We ran r2SCAN+rVV10 on tetragonal C6H8FNO2 (P41) and found that its electron density of states mass is 8.3 m_e, its effective density of conduction states at 300 K is 6e+20 per cm³, its distance to the next conduction band is 0.00 eV, its hole mass is 17 m_e, its hole density of states mass is 17 m_e and its effective density of valence states at 300 K is 1.8e+21 per cm³. When orthorhombic AuNiAgO4 (Imma) is calculated with r2SCAN+U, the resistivity times mean free path along worst axis is 148 ×10⁻¹⁶ Ω m² and the spin polarisation of current is 2 %. When rhombohedral Pt8La3Sr (R3m) is calculated with r²SCAN, the electrons per atom (filled shells, La 5d) is 2.2, the band centre from the Fermi level (filled shells, La 5d) is -3.25 eV, the electrons per atom (filled shells, La 4f) is 0.2, the band centre from the Fermi level (filled shells, La 4f) is -2.54 eV, the electrons per atom (filled shells, Pt 5d) is 9.0 and the band centre from the Fermi level (filled shells, Pt 5d) is -3.41 eV. When the random-alloy phase of GdxY1−xVO3 (x = 0.5) (Pnma) is calculated with r2SCAN+U, the mean sizes of spin moments in atomic spheres (Gd) is 6.83 μB and the mean sizes of spin moments in atomic spheres (V) is 1.52 μB. We ran r2SCAN+rVV10 on cubic GaPtGe (F-43m) (with the lattice vectors of CoGaGe) and found that its density of states within about 0.2 eV of the Fermi level is 0.291 states/eV per atom, its mean Fermi velocity is 10.16 10⁵ m/s, its Drude plasma energy (mean over directions) is 7.925 eV and its resistivity times mean free path, ρλ (mean over directions) is 9.012 10⁻¹⁶ Ω m². When 2H-MoTe2 (P63/mmc) (-1% biaxial strain in the (0001) plane) is calculated with rev-vdW-DF2, the volume is 25.0 Å³/atom. When unstrained MoTe2 (P63/mmc) is measured, the volume is 24.96 Å³/atom (diffraction). We ran GGA-PBEsol on the (111) surface of NaIn2Ga (P4/mmm) and found that its surface energy is 0.42 J/m2. When monoclinic CaGe2VO6 (C2/c) is calculated with r2SCAN+U shifted to the HSE06 gap, the calculated onset above band gap is 0.34 eV, the onset of direct absorption at 10 per μm is 5.43 eV, the direct absorption at 589 nm is 1.6 per μm and the efficiency of an ideal solar cell 0.5 μm thick by direct absorption is 20.7 %.